Computed values

PdPtNi6 (P-6m2), 1 + 1 superlattice
functional: TASK
net magnetization: 0.70 μB/atom

magnesium aluminate (Cmmm)
functional: DFT (r2SCAN)
net magnetization: 0.00 μB/atom

Ca₃Pb₂Si₃O₁₁ (P3)
functional: DFT (r2SCAN)
net magnetization: 0.00 μB/atom

FeTi₂Ge₂ (P4/mbm)
functional: WC
net magnetization: 0.21 μB/atom

KTlS₃ (Cmc2₁)
functional: r2SCAN+rVV10
net magnetization: 0.00 μB/atom

Cr₅Ir (P4/mmm), ε_biax = -2% in the (100) plane
functional: DFT (r2SCAN)
remark: doubtful
net magnetization: 0.50 μB/atom

cesium aluminate (Fd3̄m)
functional: DFT (r2SCAN)
net magnetization: 0.00 μB/atom

L12 FePd₃ (Pm3̄m), ε_biax = +4.5% in the (110) plane
functional: DFT (r2SCAN)
net magnetization: 1.11 μB/atom
lab value: unstrained FePd3 (Pm-3m): saturation moment per atom = 1.09 μB (experimental moment per formula unit)

Ba5Ga2Ge (I4/mcm)
functional: DFT (r2SCAN)
net magnetization: 0.21 μB/atom

Magnéli phase V₆O₁₁
functional: r2SCAN+U
net magnetization: 0.47 μB/atom

U₂NiZnSn₂ (P6̄m2), ε_biax = +1% in the (0001) plane
functional: DFT (r2SCAN)
net magnetization: 1.06 μB/atom

NpRu₂Si₂ (I4/mmm)
functional: DFT (r2SCAN)
net magnetization: 0.00 μB/atom

KMnSb (P4/nmm)
functional: r2SCAN+rVV10
net magnetization: 0.00 μB/atom

La2CoIr4P3 (P-4m2)
functional: DFT (r2SCAN)
net magnetization: 0.25 μB/atom

MnIn₂I₈ (C2/m)
functional: r2SCAN+U+rVV10
net magnetization: 0.00 μB/atom

Sc₆MnCo₅ (Immm)
functional: DFT (r2SCAN)
net magnetization: 0.40 μB/atom

chromium diboride (R3̄m)
functional: DFT-PBEsol
net magnetization: 0.00 μB/atom

MgReO₃ (P1̄)
functional: hybrid DFT (HSE06)
net magnetization: 0.00 μB/atom

Ge₄SeS₇ (C2/c)
functional: optB86b-vdW
net magnetization: 0.00 μB/atom

Fe₈Ge₂B₃ (Pmmn)
functional: DFT (r2SCAN)
net magnetization: 1.36 μB/atom

Ca₃NiTiO₆ (R3̄c)
functional: r2SCAN+U
net magnetization: 0.18 μB/atom

CuW2O6 (P4mm)
functional: DFT (r2SCAN)
net magnetization: 0.00 μB/atom

MgCo16Ru47 (Cm)
functional: DFT (r2SCAN)
net magnetization: 0.01 μB/atom

Fr₂YbF₆ (P6̄2m)
functional: DFT (r2SCAN)
net magnetization: 0.00 μB/atom

Zr₉Ni₁₁ (I4/m)
functional: DFT (r2SCAN)
net magnetization: 0.00 μB/atom

MoFeSb (F-43m)
functional: DFT (r2SCAN)
net magnetization: 0.31 μB/atom

ScHf₃N₄ (Pm3̄m)
functional: DFT (r2SCAN)
net magnetization: 0.00 μB/atom

MgSc5Mn3Ni3 (Imm2)
functional: DFT (r2SCAN)
net magnetization: 0.90 μB/atom

CrFe₃B₂ (Fmm2)
functional: DFT (r2SCAN)
net magnetization: 1.21 μB/atom

Sm11Ni4In9 (Cmmm)
functional: r2SCAN+rVV10
remark: 4f moments left out
net magnetization: 0.00 μB/atom

CuAl2-type diiron boride, under 16 GPa pressure
functional: DFT-PBEsol
net magnetization: 0.92 μB/atom
lab value: Fe2B (I4/mcm) at ambient pressure: saturation moment per atom = 1.27 μB (extrapolated to 0 K)

Li2SrUCl8 (Cmmm)
functional: r2SCAN+U
net magnetization: 0.17 μB/atom